Br (space group Cmce) / r2SCAN+D3(BJ) / volume 31.2 Å³ per atom; vs experiment: volume 31.89 Å³/atom (5 K, diffraction)
a-Hf–Si–O–N (32.7 at.% Hf, 5.8 at.% Si, 30.8 at.% O and 30.8 at.% N) / r2SCAN+rVV10 (remark: a learned potential made the glass) / harmonic heat capacity (100 K) 0.112 J/(g K) / harmonic heat capacity (150 K) 0.163 J/(g K) / harmonic heat capacity (200 K) 0.204 J/(g K) / harmonic heat capacity (250 K) 0.237 J/(g K) / harmonic heat capacity (300 K) 0.262 J/(g K) / harmonic heat capacity (400 K) 0.295 J/(g K)